Simulation summary

[r²SCAN] V3RhAu (I4mm): Vzz(Rh) = -8.02 ×10²¹ V/m², electric field gradient asymmetry η at the rhodium nucleus = 0.01
[r²SCAN] orthorhombic NbFeSi (Pnma): Vzz(Si) = 0.43 ×10²¹ V/m², electric field gradient asymmetry η at the silicon nucleus = 0.09
[r²SCAN] monoclinic Ni2Ru2Ir (P2_1/m): DOS at the Fermi level = 1.20 per eV per atom
[r²SCAN] monoclinic Al7BN8 (Cm): mean Bader effective charge QB of Al = 2.49 e, mean Bader effective charge QB of B = 2.16 e, mean Bader effective charge QB of N = -2.44 e
[r²SCAN] trigonal Li2TiN2 (P-3m1): E_hull = 22 meV per atom, energy of cohesion = 4.71 eV atom⁻¹, mass density = 3.41 g cm⁻³
[r2SCAN with HSE06 band edges] monoclinic BeSiAsP (Cc), point defect V_Be (remark: further charges may be stable): (−/2−) charge transition level above the VBM = 0.74 eV, (−/2−) charge transition level below the CBM = 0.97 eV
[r²SCAN] tetragonal SrMoFeP2 (I-4m2): magnetic moment per atom = 0.52 Bohr magnetons per atom
[r²SCAN] Ni2PtSi (Fmmm): L* (CIELAB colour) = 82, CIE a* = 0.00, CIELAB b* = 5, chroma C* = 5
[PBEsol+D3] tetragonal MgSe (P4_2/mnm): calculated energy band gap = 2.65 eV; vs experimental value: MgSe (zinc blende, F-43m): band gap = 4.05 eV (300 K)
[r²SCAN] monoclinic RbZnPO4 (P2_1): effective mass of electrons = 0.49 m_0
[r²SCAN] tetragonal YPd4Ga2 (P4_2/mnm): Fermi-level DOS projected onto Y 4d orbitals (per eV per Y atom) = 0.51, Fermi-level DOS projected onto Pd 4d orbitals (per eV per Pd atom) = 0.20, Fermi-level DOS projected onto Ga 4s orbitals (per eV per Ga atom) = 0.046, Fermi-level DOS projected onto Ga 4p orbitals (per eV per Ga atom) = 0.39
[the Bethe-Salpeter equation (on r2SCAN's bands)] triclinic (As2F2)(AsCl3)6 (P-1): BSE binding energy of the lowest singlet exciton = 2.163 eV, splitting between the lowest singlet and the first non-dark singlet = 612 meV, ΔEST = 1538.2 meV
[r2SCAN+U] monoclinic Y3VO5(OH)3(0 0 1) (P2_1/m), outermost layer 2 O, subsurface 3 H: Δz of surface O (positive away from the slab center) = 0.22 Å
[r2SCAN+U] monoclinic Pb2MoO4 (P2_1/c): cell volume per atom = 17.2 Å3/atom
[HSE] tetragonal ordered PbZr0.5Ti0.5O3(1 1 0) (I4mm), outermost layer Pb2O2, subsurface ZrTiO4, from the bulk band edges: surface ionisation energy = 5.41 eV
[r2SCAN with HSE06 band edges] Ga3AlN4 (P-43m), N on Ga's site, in the growth that favours it most: defect formation energy ΔHD,q (q = +2, EF = EV) = 6.28 eV, defect formation energy ΔHD,q (q = +1, EF = EV) = 7.16 eV, defect formation energy ΔHD,q (q = 0, EF = EV) = 9.32 eV, defect formation energy ΔHD,q (q = -1, EF = EV) = 11.60 eV, defect formation energy ΔHD,q (q = -2, EF = EV) = 15.52 eV
[r²SCAN] orthorhombic GdPtGe2 (Immm): Fermi-level DOS projected onto Gd 5d orbitals (per eV per Gd atom) = 0.37, Fermi-level DOS projected onto Gd 4f orbitals (per eV per Gd atom) = 0.047, Fermi-level DOS projected onto Pt 5d orbitals (per eV per Pt atom) = 0.14, Fermi-level DOS projected onto Ge 4s orbitals (per eV per Ge atom) = 0.027, Fermi-level DOS projected onto Ge 4p orbitals (per eV per Ge atom) = 0.19
[r2SCAN, from the Fermi surface] triclinic W2Al3Ge (P1): directionally averaged Drude plasma energy = 2.45 eV
[r2SCAN+rVV10 shifted to the HSE06 gap] monoclinic C6H5N3O3 (P2_1/c): long-wavelength index of refraction = 1.74, electronic dielectric constant = 3.01, real refractive index (589 nm) = 1.78, optical birefringence (λ → ∞) = 0.425, Δn at 589 nm = 0.462, Abbe number Vd = 25
[r²SCAN] tetragonal NbVGe2Sb2 (P4mm): calculated energy band gap = 0.00 eV
[r²SCAN] tetragonal Ti5Al11 (P4mm): Fermi-level DOS projected onto Ti 3d orbitals (per eV per Ti atom) = 0.88, Fermi-level DOS projected onto Al 3p orbitals (per eV per Al atom) = 0.11
[r2SCAN+U] orthorhombic MgNiPdO4 (Imma): Vzz(Mg) = 0.92 ×10²¹ V/m², electric field gradient asymmetry η at the magnesium nucleus = 0.95, absolute value of eQV_zz/h at the magnesium nucleus = 4.42 MHz, position of the highest-frequency peak in the magnesium NQR spectrum = 1.18 MHz, Vzz(Ni) = 6.39 ×10²¹ V/m², electric field gradient asymmetry η at the nickel nucleus = 0.10
[HSE06+D3(BJ)] trigonal Sn2HfS3Se3 (P3m1): single-crystal elastic constant C13 = 14.59 GPa, single-crystal elastic constant C33 = 44.70 GPa, single-crystal elastic constant C44 = 13.84 GPa, Poisson's ratio νH in the Hill approximation = 0.233
[r²SCAN] trigonal Ti2TaRu6Al3 (P-3m1), neutral point defect V_Al (site 1 of 2), calculated in a cell of 36 atoms: DOS near EF (about ±0.4 eV) = 0.696 states/eV per atom
[rVV10] cubic MnGa4 (Im-3m): DOS near EF (about ±0.4 eV) = 0.413 states/eV per atom, maximum site-projected spin moment = 1.089 μ_B; vs experimental value: ordered moment = 0.8 μB (for Mn, at 1.5 K, by neutron powder diffraction, on a polycrystal)
[HSE] β-Zn2V2O7, biaxially strained by -4.5% in the (001) plane, cell otherwise fixed: effective mass of electrons = 1.29 m_0
[r²SCAN] cubic KSbO3: average Bader volume per K atom = 19.1 Å³, average Bader volume per Sb atom = 9.0 Å³, average Bader volume per O atom = 14.5 Å³
[HSE] Ag2InBSe4 (I-4), Ga substituting for In, 1 in 4: calculated widest gap in the density of states around EF = 1.606 eV, calculated energy separation between the highest filled and lowest empty states = 1.606 eV
[HSE] K2PO3F (Pnma): calculated energy band gap = 6.41 eV
[r²SCAN] Mg4GaSn5 (P4/mmm), +1% uniaxial strain along [110]: unit cell dimension a = 3.339 Å, cell length c = 20.99 Å, mass density = 5.397 g cm⁻³, average nearest-neighbour interatomic distance = 3.141 Å, shortest Ga nearest-neighbour distance = 3.138 Å, longest Ga bond length in the first coordination shell = 3.339 Å
[r²SCAN] orthorhombic Au2Cu3NiIn2 (Amm2): DOS near EF (about ±0.2 eV) = 0.355 states/eV per atom
[r2SCAN+rVV10 with HSE06 band edges] tetragonal Zn3BeTe4 (I-42m), point defect N_Te: (0/−) charge transition level above the VBM = 0.07 eV, (0/−) charge transition level below the CBM = 2.71 eV